EuFe2P2 (I4/mmm): theory against experiment

### Lattice constant a
| source | value | notes |
|---|---|---|
| PBEsol | 3.784 Å | calculated |
| measured | 3.816 Å | 300 K, powder X-ray diffraction |
| measured | 3.818 Å | tetragonal ThCr2Si2 type, powder, diffraction |
| measured | 3.815 Å | tetragonal ThCr2Si2 type, 300 K, powder XRD |

### Net moment
| source | value | notes |
|---|---|---|
| PBEsol+U+SOC | 1.392 μB/atom | calculated |
| HSE06 | 1.304 μB/atom | calculated |
| r2SCAN | 0 μB/atom | calculated |
| PBE | 1.356 μB/atom | calculated |
| PBEsol | 1.357 μB/atom | calculated |
| HSEsol | 1.365 μB/atom | calculated |
| measured | 1.34 μB/atom | roughly, at 2 K, by magnetisation, on a polycrystal |

### Band gap
| source | value | notes |
|---|---|---|
| HSEsol | 0.00 eV | calculated |
| PBE | 0.00 eV | calculated |
| HSE06 | 0.00 eV | calculated |
| PBEsol | 0.00 eV | calculated |
| PBEsol+U+SOC | 0.00 eV | calculated |
| r2SCAN | 0.00 eV | calculated |
| measured | 0 eV | metallic, no gap |

### Lattice constant c
| source | value | notes |
|---|---|---|
| PBEsol | 9.963 Å | calculated |
| measured | 11.248 Å | 300 K, powder X-ray diffraction |
| measured | 11.24 Å | tetragonal ThCr2Si2 type, 300 K, powder XRD |

### Curie-Weiss temperature
| source | value | notes |
|---|---|---|
| r2SCAN+U | -232 K | calculated |
| measured | 39 K | - |